Experiments find that ThSiO4 (α, zircon type (thorite), I41/amd, 24 atoms per cell, hydrothermal, post-treated) has a unit cell volume of 322 Å³.

Experiments find that SrMnO3 (α, hexagonal four-layer, P63/mmc, Z = 4, single crystal, X-ray diffraction) has a unit cell volume of 234 Å³.

Experiment gives FeNi2S4 (violarite, spinel type, Fd-3m, Z = 8) a unit cell volume of 866 Å³.

Experiment gives FeSi2 (tetragonal FeSi2 type, P4/mmm, Z = 1) a unit cell volume of 37 Å³.

Experiments find that LaSn3Ru (Pm-3n, 40 atoms per cell, diffraction) has a unit cell volume of 933 Å³.

Experiments find that LiTl (CsCl type (B2), Pm-3m, 2 atoms per cell) has a unit cell volume of 40 Å³.

Experiment gives EuZn (Pm-3m, 2 atoms per cell, diffraction) a unit cell volume of 55 Å³.

Experiments find that Hg2CN2Cl2 (P21/c, 28 atoms per cell, diffraction) has a unit cell volume of 553 Å³.

Experiments find that As (A7, R-3m, hexagonal axes, 6 atoms per cell) has a unit cell volume of 131 Å³.

Experiment gives TaN (P-6m2, 2 atoms per cell, diffraction) a unit cell volume of 22 Å³.

Experiments find that Cs2Pd(IBr2)2 (I4/mmm, Z = 2) has a unit cell volume of 655 Å³.

Experiment gives Ca3AuN (Pm-3m, Z = 1, diffraction) a unit cell volume of 112 Å³.